PBEsol, harmonic, at constant volume predicts that yttrium germanide (Y₅Ge₃) in P6₃/mcm has a harmonic heat capacity at 298 K by PBEsol of 192.0 J/(mol K).
a learned potential, harmonic, on a structure that the potential relaxed and DFT didn't gives CaRh6P4 in P-6m2 a ratio of the lowest phonon gap's upper edge to its lower (1 if there is no gap) by a learned potential of 1.1, a zero-point energy by a learned potential of 41.3 meV per atom and a vibrational entropy at 298 K by a learned potential of 300 J/(mol K).
a learned potential, harmonic, at constant volume, on a structure that the potential relaxed and DFT didn't predicts that KAg3S2 in P-3m1 (element: K) has a harmonic heat capacity at 298 K by a learned potential of 141.0 J/(mol K).
r²SCAN, quasi-harmonic to first order, at constant pressure, with the electrons' part, if any gives Li₂NdIn intermetallic in Fm-3m a heat capacity at constant pressure at 300 K by r2SCAN of 93.2 J/(mol K).
DFT (PBEsol) predicts that OsB2 in P63/mmc has an entropy at 298.15 K of 44.13 J/(mol K).
a learned potential, harmonic, on a structure that the potential relaxed and DFT didn't predicts that KSiB5 in Pnma has a ratio of the lowest phonon gap's upper edge to its lower (1 if there is no gap) by a learned potential of 1.04, a zero-point energy by a learned potential of 99.7 meV per atom and a vibrational entropy at 298 K by a learned potential of 90.3 J/(mol K).
PET-OMat, quasi-harmonic to first order, at constant pressure (on a structure that the potential relaxed and DFT didn't) gives ytterbium copper arsenide (YbCuAs) in P6₃/mmc a heat capacity at constant pressure at 300 K by a learned potential of 71.4 J/(mol K).
DFT (PBEsol) predicts that potassium zinc arsenide (KZnAs) in P6₃/mmc has an entropy at 298.15 K of 118.53 J/(mol K).
DFT (PBEsol) predicts that CsCl-type osmium monosilicide (OsSi) has a mean linear thermal expansion coefficient at 300 K of 7.077 10⁻⁶/K, a mean Grüneisen parameter at 300 K of 2.314, a heat capacity at constant pressure at 300 K of 45.08 J/(mol K) and an entropy at 298.15 K of 51.78 J/(mol K).
DFT (PBEsol) predicts that InAl2P2As in P3m1 has a lowest optical phonon at the zone centre (negative if imaginary) of 54.16 cm⁻¹, a mean linear thermal expansion coefficient at 300 K of 3.125 10⁻⁶/K, a thermal expansion coefficient across the c axis at 300 K of 2.873 10⁻⁶/K, a thermal expansion coefficient along the c axis at 300 K of 3.629 10⁻⁶/K, a mean Grüneisen parameter at 300 K of 0.436 and a heat capacity at constant pressure at 300 K of 131.58 J/(mol K).
a learned potential, harmonic, on a structure that the potential relaxed and DFT didn't gives potassium lithium cadmium oxide (KLiCdO₂) in Pnma a ratio of the lowest phonon gap's upper edge to its lower (1 if there is no gap) by a learned potential of 1, a zero-point energy by a learned potential of 50.0 meV per atom and a vibrational entropy at 298 K by a learned potential of 127.5 J/(mol K).
PBEsol, quasi-harmonic to first order, at constant pressure, with the electrons' part, if any gives NiH (nickel monohydride) in P6₃/mmc a heat capacity at constant pressure at 300 K by PBEsol of 36.0 J/(mol K).
PBEsol, quasi-harmonic to first order, at constant pressure, with the electrons' part, if any predicts that Zr5CuBi3 in P63/mcm has a heat capacity at constant pressure at 300 K by PBEsol of 223.2 J/(mol K).
PBEsol, quasi-harmonic to first order, at constant pressure, with the electrons' part, if any predicts that Lu5NiPb3 in P63/mcm has a heat capacity at constant pressure at 300 K by PBEsol of 228.6 J/(mol K).
PET-OMAD-S (machine-learned potential) predicts that B20 TcSi has a lowest optical phonon at the zone centre (negative if imaginary) of 126.5 cm⁻¹, a mean linear thermal expansion coefficient at 300 K of 7.024 10⁻⁶/K, a mean Grüneisen parameter at 300 K of 1.762, a heat capacity at constant pressure at 300 K of 44.10 J/(mol K) and an entropy at 298.15 K of 47.94 J/(mol K).
PBEsol, harmonic gives titanium beryllium silicide (TiBeSi) in P6₃/mmc a ratio of the lowest phonon gap's upper edge to its lower (1 if there is no gap) by PBEsol of 1.58, a zero-point energy by PBEsol of 69.1 meV per atom and a vibrational entropy at 298 K by PBEsol of 51.3 J/(mol K).
Measurements on Mg(OH)2 (P-3m1) find a standard entropy of 63.1 J/(mol K) (298 K, heat capacity calorimetry). r²SCAN+D3, harmonic gives Mg(OH)₂ (MDH) in Pmn2₁ a ratio of the lowest phonon gap's upper edge to its lower (1 if there is no gap) by r2SCAN of 3.47, a zero-point energy by r2SCAN of 168.8 meV per atom and a vibrational entropy at 298 K by r2SCAN of 59.0 J/(mol K).
Experimentally, C (Fd-3m) at ambient pressure has a heat capacity of 6.14 J/(mol K) (298.15 K, evaluated compilation). Experimentally, C (diamond, Fd-3m) at ambient pressure has a linear thermal expansion coefficient of 1 10⁻⁶/K (300 K, type IIa), a Grüneisen parameter of 1.1 (derived from expansion, compressibility and heat capacity) and a standard entropy of 2.377 J/(mol K) (298 K). DFT (PBEsol) predicts that cubic diamond (carbon) (C) (at 12 GPa) has a mean linear thermal expansion coefficient at 300 K of 0.872 10⁻⁶/K, a mean Grüneisen parameter at 300 K of 0.708, a heat capacity at constant pressure at 300 K of 6.036 J/(mol K) and an entropy at 298.15 K of 2.289 J/(mol K).
PBEsol, harmonic gives iridium indium sulfide (Ir₃In₂S₂) in R-3m a ratio of the lowest phonon gap's upper edge to its lower (1 if there is no gap) by PBEsol of 1.46, a zero-point energy by PBEsol of 31.9 meV per atom, a vibrational entropy at 298 K by PBEsol of 257.6 J/(mol K) and a harmonic heat capacity at 298 K by PBEsol of 161.7 J/(mol K).
PET-OMat, harmonic, on a structure that the potential relaxed and DFT didn't gives spinel Co2TiO4 in Fd-3m a ratio of the lowest phonon gap's upper edge to its lower (1 if there is no gap) by a learned potential of 1.27, a zero-point energy by a learned potential of 61.9 meV per atom and a vibrational entropy at 298 K by a learned potential of 137.2 J/(mol K).
PBEsol, quasi-harmonic to first order, at constant pressure predicts that ZrGe (zirconium monogermanide) in Fm-3m has a heat capacity at constant pressure at 300 K by PBEsol of 47.4 J/(mol K).
DFT (PBEsol) gives SrSi (strontium monosilicide) in Cmcm a lowest optical phonon at the zone centre (negative if imaginary) of 110.0 cm⁻¹, a mean linear thermal expansion coefficient at 300 K of 13.33 10⁻⁶/K, a mean Grüneisen parameter at 300 K of 1.284, a heat capacity at constant pressure at 300 K of 48.06 J/(mol K) and an entropy at 298.15 K of 67.90 J/(mol K).
Experiment gives B2O3 (P3121) a heat capacity of 62.93 J/(mol K) (α (hexagonal), single crystal). r²SCAN, quasi-harmonic to first order, at constant pressure, with the electrons' part, if any gives alpha-B2O3 in P3121 a heat capacity at constant pressure at 300 K by r2SCAN of 62.5 J/(mol K).
PET-OMAD, quasi-harmonic to first order, at constant pressure (on a structure that the potential relaxed and DFT didn't) predicts that ZnPdPt2O6 in Cmmm has a heat capacity at constant pressure at 300 K by a learned potential of 186 J/(mol K).
r²SCAN+D4, harmonic, at constant volume predicts that copper niobium bromide (CuNbBr₆) in R-3 has a harmonic heat capacity at 298 K by r2SCAN of 193.6 J/(mol K).
a learned potential, quasi-harmonic to first order, at constant pressure, on a structure that the potential relaxed and DFT didn't gives magnesium manganese boride (MgMnB₄) in Pbam a heat capacity at constant pressure at 300 K by a learned potential of 95.4 J/(mol K).
DFT (PBEsol) gives LuAg₂ intermetallic in I4/mmm an entropy at 298.15 K of 132.39 J/(mol K).
PET-OMAD, harmonic, on a structure that the potential relaxed and DFT didn't predicts that SrCdSbH in P-3m1 (element: Sr) has a ratio of the lowest phonon gap's upper edge to its lower (1 if there is no gap) by a learned potential of 1.07, a zero-point energy by a learned potential of 50.4 meV per atom, a vibrational entropy at 298 K by a learned potential of 147.2 J/(mol K), a mean frequency of Sr's vibrations by a learned potential of 88 cm⁻¹, a mean force constant of Sr by a learned potential of 46 N/m and a root-mean-square displacement of Sr along one axis at 0 K by a learned potential of 0.0529 Å.
PBEsol, quasi-harmonic to first order, at constant pressure, with the electrons' part, if any gives La₃Sc intermetallic in Pm-3m a heat capacity at constant pressure at 300 K by PBEsol of 102.8 J/(mol K).
As measured, CaS (Fm-3m) at ambient pressure has a linear thermal expansion coefficient of 13.4 10⁻⁶/K (295 to 723.15 K, high-temperature X-ray powder diffraction), a heat capacity of 47 J/(mol K) (298 K) and a standard entropy of 13.5 cal/(mol K) (crystalline solid, 298.15 K, low-temperature calorimetry). DFT (PBE) predicts that rock-salt CaS in Fm-3m (at 4 GPa) has a mean linear thermal expansion coefficient at 300 K of 10.81 10⁻⁶/K, a mean Grüneisen parameter at 300 K of 1.372, a heat capacity at constant pressure at 300 K of 46.18 J/(mol K) and an entropy at 298.15 K of 53.62 J/(mol K).
Measurements on TaB2 (P6/mmm) find a standard entropy of 46 J/(mol K) (hexagonal, 298 K). PET-OMAD-S (machine-learned potential) gives AlB2-type TaB2 in P6/mmm an entropy at 298.15 K of 48.66 J/(mol K).
PBEsol, harmonic gives magnesium technetium boride (MgTcB₄) in Immm a ratio of the lowest phonon gap's upper edge to its lower (1 if there is no gap) by PBEsol of 1.14, a zero-point energy by PBEsol of 96.2 meV per atom, a vibrational entropy at 298 K by PBEsol of 72.6 J/(mol K) and a harmonic heat capacity at 298 K by PBEsol of 91.8 J/(mol K).